Calculated properties

formula; space group; system; theory; result; lab value
AgLaOTe; P4/nmm; -; HSE06; computed band gap 2.4 eV; -
NbSSe; R3m; sheet, 1 layer; PBE+D3(BJ); cleavage energy 0.6 J/m²; -
gamma-palladium chloride; -; -; r2SCAN+rVV10; volume 22 Å³ per atom; PdCl2 (Pnnm): volume = 23.33 Å³/atom (diffraction)
Pt2ZrF8; I422; -; r2SCAN; "density 7.02 g/cm³; energy above competing phases 161 meV/atom; cohesive energy 4.52 eV/atom"; -
Th3Sc; Pm-3m; -; r2SCAN; energy of formation 0.1 eV per atom; -
Sc3As2S; Immm; -; r2SCAN; resistivity at 300 K 17 μΩ cm; -
FePTe3; C2/m; 2D sheet, 1L; rev-vdW-DF2; cleavage energy 0.4 J/m²; -
FeOsCl8; P2/c; -; r2SCAN+U+rVV10; "density 3.66 g/cm³; energy above competing phases 0 meV/atom"; -